When FeBa<sub>3</sub>SbO<sub>7</sub> in I4mm is calculated with r2SCAN+U, the rms displacement along one axis at 0 K (Ba) is 0.035 Å, the rms displacement along one axis at 0 K (Fe) is 0.040 Å, the rms displacement along one axis at 0 K (Sb) is 0.028 Å and the rms displacement along one axis at 0 K (O) is 0.060 Å. We ran DFT-HSE06 on BiYO<sub>4</sub> in C2/c and found that its computed least direct gap is 2.33 eV, its computed band gap with spin-orbit coupling is 2.28 eV and its computed least direct gap with spin-orbit coupling is 2.37 eV. When Al<sub>3</sub>ScAsS<sub>3</sub> in Immm is calculated with DFT-PBEsol, the energy of formation is -0.8 eV/atom. We ran r2SCAN+rVV10 on the (010) surface of Al5Sb3Te3 in Cm and found that its surface ionization energy is 5.3 eV. When Cu<sub>Mg</sub> in CdMg<sub>3</sub>Se<sub>4</sub> in P-43m is calculated with r2SCAN+rVV10, against HSE06's band edges, the depth of Cu's deepest level is 1.40 eV, the defect's donor level, below the conduction-band bottom is 2.61 eV and the Cu's acceptor level above the valence-band top is 1.40 eV. We ran DFT-r2SCAN on AlTlK<sub>2</sub>F<sub>6</sub> in R-3 and found that its electron density of states mass is 1.5 m_e, its effective density of conduction states at 300 K is 4.6e+19 per cm³, its distance to the next conduction band is 1.32 eV, its hole mass is 14 m_e, its hole density of states mass is 27 m_e and its effective density of valence states at 300 K is 3.6e+21 per cm³. We ran revTPSS on Ga4PNSb2 in Pmm2 and found that its density of states within about 0.2 eV of the Fermi level is 0.161 states/eV per atom. When a random solid solution of Al<sub>0.25</sub>Ga<sub>1.75</sub>Se<sub>3</sub> in Cc is calculated with DFT-HSE06, the computed band gap with spin-orbit coupling is 2.15 eV and the computed gap bowing is 0.40 eV. We ran r2SCAN+rVV10 on TaInF<sub>8</sub> in P321 and found that its volume is 13 Å³/atom. We ran HSE06+D3(BJ) on GaAgP<sub>2</sub>Se<sub>5</sub>S in P1 and found that its computed band gap is 1.5 eV. We ran BEEF-vdW on Ti<sub>V</sub> (site 1 of 3) in RuMoV<sub>6</sub> in P4/mmm (substitution level 1/24) (remark: doubtful: it includes the strain energy of another functional's geometry) and found that its substitution energy is 0.3 eV. We ran r2SCAN shifted to the HSE06 gap on rock-salt BaO in Fm-3m and found that its onset of direct absorption at 10 per μm is 5.07 eV, its direct absorption at 589 nm is 0.00 per μm and its efficiency of an ideal solar cell 0.5 μm thick by direct absorption is 1.0 %. We ran DFT-r2SCAN on MgSrF<sub>4</sub> in Cmcm and found that its distance to the next valence band is 0.00 eV. We ran r2SCAN+rVV10 with HSE06 band edges on H<sub>i</sub> in CsTeSe<sub>3</sub> in P2<sub>1</sub>/c (Δμ at the growth limit of lowest defect ΔH<sub>f</sub>) (remark: further charges may be stable) and found that its formation energy with Fermi level at valence band top (charge +1) is 1.09 eV and its formation energy with Fermi level at valence band top (charge -1) is 1.72 eV. When Sb2Se2S in R3m is calculated with r2SCAN+rVV10 shifted to the HSE06 gap, the refractive index at 589 nm (across c) is 6.10 and the refractive index at 589 nm (along c) is 4.97. We ran DFT-r2SCAN on InSr<sub>2</sub>NaI<sub>2</sub>Br<sub>4</sub> in P1 and found that its static permittivity is 9. When Sn on Ga's site in LiGaSi2O6 in C2/c is calculated with DD-RSH-CAM (remark: The perfect crystal gains by a distortion that a defect or a carrier set off in another calculation, so it is probably unstable at 0 K, and these numbers are for the undistorted form), the transition level above valence band (+1/-1) is 6.70 eV and the transition level below conduction band (+1/-1) is 2.12 eV. When Na2PtH6 in Fm-3m is calculated with DFT-r2SCAN, the field gradient Vzz (Na) is 0.00 ×10²¹ V/m², the field gradient Vzz (Pt) is 0.00 ×10²¹ V/m², the field gradient Vzz (H) is 1.26 ×10²¹ V/m², the field gradient's asymmetry (H) is 0.00, the quadrupole coupling size (H) is 0.087 MHz and the highest NQR line (H) is 0.065 MHz. We ran DFT-r2SCAN on V3Se4 in P-1 (+2.25% uniaxial strain along [100]) (remark: doubtful) and found that its net moment is 0.0 μB/atom. When Sr2CaAsN in Imma is calculated with r2SCAN+SOC (remark: The undoped crystal's own electrons and holes change the coefficient by 10 μV/K or more up to 10¹⁸ per cm³ at 900 K, and the second set's often at heavier doping and lower temperature too. Those values hang on the gap, and on giving electrons and holes the same relaxation time. r2SCAN usually makes a gap too narrow. HSE06 gives these bands a gap of 1.09 eV), the undoped Seebeck coefficient (600 K) is -207 μV/K and the undoped Seebeck coefficient (900 K) is -154 μV/K. When PdNi<sub>3</sub>Ti<sub>2</sub>HfAs<sub>4</sub> in Pm is calculated with DFT-r2SCAN, the states at Fermi level with spin-orbit coupling is 0.21 per eV per atom. In experiments on SnCdTl2Se4 (I-42m), the band gap is 1.39 eV (optical). We ran r2SCAN+rVV10, corrected for spin-orbit coupling on SnCdTl<sub>2</sub>Se<sub>4</sub> in I-42m and found that its computed band gap is 0.7 eV. We ran r2SCAN+rVV10 on amorphous 74.2HfO<sub>2</sub>·14.5Nb<sub>2</sub>O<sub>5</sub>·11.3Bi<sub>2</sub>O<sub>3</sub> (remark: a learned potential made the glass) and found that its density is 7.899 g/cm³, its Young's modulus is 99.5 GPa, its mean coordination of the cations is 5.98, its mean bond length is 2.105 Å and its formation energy is -3.13 eV/atom. We ran DFT-r2SCAN on Co<sub>3</sub>Fe<sub>2</sub>Ge in P-3m1 and found that its bulk modulus is 206 GPa. We ran r2SCAN+U on NpFeO<sub>4</sub> in P2<sub>1</sub>/c and found that its energy of formation is -2.6 eV/atom. When BiIn2Te3 in Immm is calculated with r2SCAN+rVV10, the states at the Fermi level is 0.46 per eV per atom. We ran DFT-r2SCAN on In<sub>2</sub>Fe<sub>6</sub>B in P-62m and found that its energy of formation is 0.1 eV/atom. We ran DFT-r2SCAN on Ba3YN3 in P63/mmc and found that its density is 4.71 g/cm³, its energy above competing phases is 390 meV/atom, its cohesive energy is 4.13 eV/atom and its states at Fermi level is 0.45 per eV per atom. When TiZr3 in Pm-3m is calculated with DFT-PBEsol, the density is 6.396 g/cm³, the mean distance to the nearest neighbour is 3.090 Å, the lattice constant a is 4.370 Å and the mean distance from the Zr site to its 8 nearest neighbours is 3.090 Å. When Sb<sub>2</sub>Te<sub>2</sub>S in Pnma is calculated with r2SCAN+rVV10, the shear modulus is 15 GPa and the Young's modulus is 39 GPa. We ran r2SCAN+rVV10 on C<sub>12</sub>H<sub>14</sub>O<sub>2</sub>S in P2<sub>1</sub> and found that its energy above hull is 178 meV/atom, its cohesive energy is 4.77 eV/atom and its density is 1.45 g/cm³. We ran r2SCAN+rVV10 with HSE06 band edges on Br<sub>Se</sub> in Mg<sub>3</sub>Se<sub>2</sub>S in Cc (Wyckoff position 4a at (0.38, 0.08, 0.13), chemical potentials most favourable to the defect) and found that its formation energy with Fermi level at valence band top (charge +1) is -2.27 eV, its formation energy with Fermi level at valence band top (charge 0) is 1.50 eV and its formation energy with Fermi level at valence band top (charge -1) is 5.66 eV.